We ran r²SCAN shifted to the HSE06 gap on NASICON-type RbHf2(PO4)3 and found that its long-wavelength limit of the optical refractive index n∞ is 1.64, its ε∞ is 2.70, its n at 589 nm is 1.66, its long-wavelength birefringence is 0.021, its Δn(589 nm) is 0.022 and its constringence is 60. As measured, AlSb (F-43m) has a volume of 28.86 Å³/atom (diffraction). We ran r²SCAN+rVV10 on aluminium antimonide [P-421m] and found that its V/N is 30.6 A^3/atom. When Na2HgIn3 [Pmm2] is calculated with r²SCAN, the Hg 5d projected DOS at the Fermi level (states/eV per Hg atom) is 0.015, the In 5s projected DOS at the Fermi level (states/eV per In atom) is 0.046 and the In 5p projected DOS at the Fermi level (states/eV per In atom) is 0.52. We ran HSE on neutral v_Hf (next to 3 S and 3 Se) in a sheet of Hf2S3Se (36-atom cell, from the pure elements) (remark: doubtful: it includes the strain energy of another functional's geometry) and found that its formation energy E_f is 8.70 eV. When HfMn6GaGe5 [P6mm] is calculated with r²SCAN, the magnitude of the Mn spin magnetic moment with spin-orbit coupling is 2.45 μ_B. We ran r²SCAN on the (010) surface of Sr2C3 [Fdd2] (Sr-terminated, with C beneath, from the bulk band edges) and found that its conduction band minimum below the vacuum level is 0.85 eV. When Y3NiIn3Ga2 [P-62m] is calculated with r²SCAN, the V/N is 21.5 A^3/atom. We ran r²SCAN+U on Fe2(SeO3)3·H2O [P21/c] and found that its energy above hull (E_hull) is 0.0 meV atom⁻¹ and its calculated density is 3.75 g cm⁻³. When NiMnCr2O6 [R3] is calculated with r²SCAN+U, the rms displacement of Ni along c at 298 K is 0.063 Å, the u_rms of Ni perpendicular to c at 298 K is 0.059 Å, the rms displacement of Mn along c at 298 K is 0.051 Å, the u_rms of Mn perpendicular to c at 298 K is 0.050 Å, the rms displacement of Cr along c at 298 K is 0.053 Å and the u_rms of Cr perpendicular to c at 298 K is 0.052 Å. When SrSn3Te4 [P4/mmm] is calculated with r²SCAN + spin-orbit coupling (remark: The undoped crystal's own electrons and holes change the coefficient by 10 μV/K or more up to 10¹⁸ per cm³ at 600 K and up to 10¹⁹ at 900 K, and the second set's often at heavier doping and lower temperature too. Those values hang on the gap, and on giving electrons and holes the same relaxation time. r2SCAN usually makes a gap too narrow. HSE06 gives these bands a gap of 0.29 eV), the intrinsic a-axis thermopower at 300 K is 117 μV K⁻¹, the intrinsic a-axis thermopower at 600 K is 153 μV K⁻¹, the intrinsic a-axis thermopower at 900 K is 119 μV K⁻¹, the intrinsic Scc(300 K) is 32 μV K⁻¹, the intrinsic Scc(600 K) is -91 μV K⁻¹ and the intrinsic Scc(900 K) is -155 μV K⁻¹. When TiNbTe4 [P2/c] is calculated with r²SCAN+rVV10 (remark: the magnetic order is undecided), the net magnetization is 0.13 μ_B/atom. We ran r²SCAN on Ti3TaIr2O [Fd-3m] and found that its ΔHf is -1.34 eV per atom. We ran r²SCAN on AgPdF3 [P21/m] and found that its ΔHf is -1.32 eV per atom. When Ag_i in a-GeO2 (mean over sites) is calculated with HSE (remark: this method missed its lab check; a learned potential made the glass; often inside a band), the vertical level position in the gap measured from EV, charge change 0 to -1 is 5.12 eV and the E_CBM − ε_vert(0→-1) is 0.11 eV. When Np2SnF11 [Ibam] is calculated with r²SCAN+U, the V/N is 16.1 A^3/atom. We ran r²SCAN on CaRh2 [Fd-3m] and found that its volume-normalised absorption cross-section of a small spherical particle in water over 400–700 nm is 17 μm²/μm³ and its volume-normalised absorption cross-section of a small spherical particle in water over 700–1350 nm is 2.7 μm²/μm³.